First-principles data

r²SCAN+rVV10 with HSE06 band edges run on orthorhombic Sr2YAlTe5 (#36), Al_Y defect finished: luminescence band width at room temperature for capture of a hole by the defect with charge -1 = 0.29 eV
r²SCAN with spin–orbit coupling run on cubic MnNiCuIn (#216) finished: Mn orbital moment for magnetization along the a axis = 0.009 μB, Ni orbital moment for magnetization along the a axis = 0.023 μB, Cu orbital moment for magnetization along the a axis = 0.004 μB
HSE06 run on tetragonal ScNb2Mg (#123) finished: computed band gap = 0.0 eV
r2SCAN run on BaMg3In9 (C2/m) finished: real part of the dielectric constant at a wavelength of 633 nm = -24, imaginary part of the dielectric constant at a wavelength of 633 nm = 26
r²SCAN+rVV10 run on orthorhombic BaTm2Te4 (#62) finished: 5p-projected electron count per Ba site in the occupied bands = 6.0, Ba 5p-band center vs. VBM (occupied states) = -13.35 eV, 5d-projected electron count per Tm site in the occupied bands = 1.9, 5s-projected electron count per Te site in the occupied bands = 1.7, Te 5s-band center vs. VBM (occupied states) = -10.48 eV, 5p-projected electron count per Te site in the occupied bands = 4.8
HSE06 run on Zn4S3Te (R3m), at 6 GPa finished: mean atomic volume = 20 Å³ per atom
SevenNet-0 (machine-learned potential) run on orthorhombic Ga4PNSb2 (#25) (remark: doubtful: it relaxed to a cell whose proportions differ from the given one's by over 8%) finished: θD^el = 169.6 K
r²SCAN+rVV10 run on trigonal KMnSbI6 (#149), (11-20)-oriented surface, 15.1 Å film (remark: doubtful: the result may have an error that comes from the set-up or the analysis) finished: maximum local spin moment = 4.627 μB
r²SCAN+rVV10 with HSE06 band edges run on trigonal molybdenum sulfide selenide (MoSeS) (#164), F_S defect, in the growth that favours it most finished: formation energy with the Fermi level at midgap = 1.48 eV
r2SCAN run on Co5Ir (C2/m), (001) surface, ending in Ir over Co finished: WF = 4.9 eV
r²SCAN with HSE06 band edges run on monoclinic ordered Ge0.3125Si0.6875 (#8), v_Si defect, site 2a at 1.0 0 0.5, in the growth that favours it most finished: E_form at the VBM (q = +2) = 4.14 eV, E_form at the VBM (q = +1) = 3.58 eV, E_form at the VBM (q = 0) = 3.35 eV, E_form at the VBM (q = -1) = 3.93 eV, E_form at the VBM (q = -2) = 4.85 eV, E_form at the VBM (q = -3) = 6.31 eV
PBEsol run on orthorhombic Ta2Nb2AsBi3 (#25) finished: minimum optical phonon frequency ω_min at the Γ point (imaginary modes negative) = 39.47 1/cm
HSE06 run on rhombohedral IGZO (InGaZnO4) (#160), +1% biaxial strain in the (10-10) plane finished: computed band gap = 2.9 eV [experimental value: unstrained InGaZnO4 (R-3m): band gap = 3.27 eV (powder, optical gap)]
r2SCAN run on Zr3Cu4Si2 on GaN(000-1) finished: interfacial energy = -0.28 J m⁻²
r2SCAN run on orthorhombic Pd3BiP (#74) finished: ωp = 4.31 eV, root-mean-square Fermi velocity = 6.21 ×10⁵ m/s, λ × ρ0 = 17.3 ×10⁻¹⁶ Ω m², min. plasma freq. = 4.09 eV, max. plasma freq. = 4.56 eV, product of resistivity and electron mean free path along the most favourable axis = 14.7 ×10⁻¹⁶ Ω m²
r²SCAN+rVV10 run on TiO2/La2O3-doped HfO2 glass (13.8 mol% TiO2 and 5.8 mol% La2O3) (remark: a learned potential made the glass) finished: average Born effective charge of Hf = 5.02 e, average Born effective charge of La = 4.38 e, average Born effective charge of O = -2.53 e, average Born effective charge of Ti = 4.72 e
r²SCAN+U run on BaFeO4 (Pnma) finished: Fe–O nearest-neighbor distance = 1.62 Å, Ba–O nearest-neighbor distance = 2.76 Å
r²SCAN+U run on orthorhombic Zn2VO4 (#74) finished: conduction-band effective mass = 5.60 m_e
r²SCAN with spin–orbit coupling run on BaV2O6 (C2/m), electrons (remark: The electrons are so heavy that they may hop rather than move in bands, which the calculation assumes) finished: peak relaxation-time-normalized power factor at room temperature = 14 ×10¹⁰ W/(m K² s), peak relaxation-time-normalized power factor at 600 K = 18 ×10¹⁰ W/(m K² s), peak relaxation-time-normalized power factor at 900 K = 18 ×10¹⁰ W/(m K² s)
r²SCAN+U+rVV10 run on trigonal RbSrVBr6 (#163) finished: in-plane (ab) hole effective mass = 12 m_e, hole effective mass along [001] = 26 m_e
r2SCAN run on tetragonal Hf3Ni4Bi2Sb2 (#121) finished: heat capacity per unit mass at constant volume and 298 K = 0.182 kJ/(kg K)
PBEsol+DMFT at 600 K with a fixed double counting, paramagnetic run on orthorhombic Co2PdS4 (#74), double counting: fixed, bands: pbesol, kelvin: 600 finished: gap in the paramagnetic DMFT spectral function = 0.0 eV, DMFT mass enhancement = 1.77, DMFT electronic specific heat coefficient per formula unit = 18.3 mJ/(mol K²), largest long-lived local moment along one axis in paramagnetic DMFT = 0.82 μB, largest equal-time local moment along one axis in DMFT = 1.69 μB
r²SCAN with HSE06 band edges run on trigonal ordered In0.25Ga0.75N (#156), v_In defect, in equilibrium with the phases into which the crystal would decompose (remark: further charges may be stable) finished: E_form at the VBM (q = +3) = 2.44 eV, E_form at the VBM (q = +2) = 2.06 eV, E_form at the VBM (q = +1) = 2.54 eV, E_form at the VBM (q = 0) = 3.98 eV, E_form at the VBM (q = -1) = 6.15 eV, E_form at the VBM (q = -2) = 8.05 eV
r2SCAN run on L21 Rh2CuSn finished: bare intraband plasma frequency ħω_p = 5.10 eV, lowest plasmon frequency = 18.87 eV, plasmonic FOM (−Re ε/Im ε) at 633 nm = 0.13, percentage of solar radiation absorbed by an opaque slab = 43 %, luminous transmittance of a 10 nm thick film = 27 %, ⟨ε2^inter⟩ (800–2500 nm) = 22